Simulation summary

compound  space group  system  method  remark  result  experimental value
InSnTe2  R-3m  -  r²SCAN+rVV10  -  mean Bader atomic volume of indium 23.4 Å^3; mean Bader atomic volume of tin 25.4 Å^3; mean Bader atomic volume of tellurium 36.9 Å^3  -
RbCaAlTe3  Cmcm  -  HSE  -  calculated band gap 1.97 eV  -
cubic GaInNi  F-43m  -  r²SCAN  -  reflection dip wavelength λ_dip 540 nm; reflectance R(λ_dip) 45 %  -
trigonal SnZr2S3Se3  P3m1  -  r²SCAN+D3(BJ)  -  hole effective mass (harmonic mean over directions) 0.291 mₑ  -
orthorhombic CaSeO4  Cmce  -  optB86b-vdW  doubtful: it includes the strain energy of another functional's geometry  formation energy per atom -1.80 eV atom⁻¹  CaSeO4 (phase not stated): formation enthalpy = -265.25 kcal/mol (298 K)
BiF2Cl  Cmcm  (001) surface, 14.3 Å film  HSE  -  calculated smallest direct gap 4.627 eV  -
SiC  P63mc  W migration by the interstitial mechanism, 4H, charge 0  r²SCAN  -  ΔE_m for migration in the (0 0 1) plane 2.94 eV; upper limit of the migration energy for three-dimensional diffusion 3.77 eV  -
orthorhombic Cu2CsBr3  Cmcm  -  HSE  -  calculated band gap 3.09 eV  optical gap = 3.89 eV (powder, photoluminescence excitation peak at room temperature)
La3AlO6  Cmc21  electrons  HSE06+SOC  -  maximum PF/τ at 300 K 8.0 ×10¹⁰ W/(m K² s); maximum PF/τ at 600 K 14 ×10¹⁰ W/(m K² s); maximum PF/τ at 900 K 16 ×10¹⁰ W/(m K² s)  -
trigonal AlGaIn2SiTe4  P-3m1  -  r²SCAN+rVV10  -  formation energy per atom -0.36 eV atom⁻¹  -
orthorhombic AgB3O5  Pna21  -  r²SCAN  -  largest component of the Pockels tensor 1.12 pm/V; maximum electro-optic figure of merit n³r 6.49 pm/V; highest n³r normalized by the relative permittivity in the field direction 0.83 pm/V  -
tetragonal rutile SnO2  -  -3% uniaxial deformation along [001], cell otherwise fixed  r²SCAN  -  nearest-neighbor distance averaged over all atoms 2.040 Å; shortest bond length from Sn to its first coordination sphere 2.040 Å; longest Sn–neighbour distance in the first coordination sphere 2.051 Å  -